| Formula | Space group | System | Theory | Remark | Result | lab value |
|---|---|---|---|---|---|---|
| TlGaPaCl6 | P-31c | - | r²SCAN+rVV10 | - | magnitude of the Pa spin magnetic moment with spin-orbit coupling 0.85 μ_B; net μ_spin (SOC) 0.93 μB per formula unit | - |
| Y2VO5 | C2/c | - | r²SCAN+U | - | shortest V–O bond length 1.76 Å; shortest Y–O bond length 2.19 Å | - |
| AgCd2GaSe4 | I-42m | Al_{Ga} defect, 1/5 substitution | RS-DDH | - | theoretical largest spacing between adjacent energy levels near the Fermi level 1.555 eV; theoretical energy gap between occupied and unoccupied states 1.555 eV | undoped AgCd2GaSe4 (Pmn21): band gap = 1.7 eV (293 K, optical absorption edge) |
| Cs2KYCl6 | P21/c | - | r²SCAN+rVV10 shifted to the HSE06 gap | - | long-wavelength refractive index 1.63; optical permittivity ε_opt 2.65; real refractive index (589 nm) 1.65; birefringence in the long-wavelength limit 0.003; birefringence at a wavelength of 589 nm 0.003; Abbe's number 46 | - |
| C8H12Br4Se | P-1 | - | r²SCAN+rVV10 | - | energy above the convex hull 71 meV/atom; cohesive energy 4.05 eV per atom; ρ_calc 2.77 g/cm³ | - |
| CrW3 | Immm | - | r2SCAN | - | electronic DOS in a window of about ±0.4 eV centered on the Fermi energy 0.510 states/eV per atom | - |
| MgScZr2C | P4/mmm | - | PBEsol | - | lowest zone-center optical phonon frequency (negative if imaginary) 152.5 cm⁻¹; phonon-limited in-plane resistivity ρab at 300 K 41.89 μΩ·cm; phonon-limited electrical resistivity ρc at 300 K 35.53 μΩ·cm; electron-phonon mass enhancement parameter λ 0.348; electron mean free path at 300 K 4.789 nm | - |
| AlAs | - | W migration by the interstitial mechanism, zinc-blende, charge 0 | r2SCAN | At the highest saddle the closed shell isn't the lowest electronic state; If the spin changes on the way, to 2 unpaired electrons, the barrier in r2SCAN could be as low as 2.65 eV | 3D migration barrier 2.93 eV | - |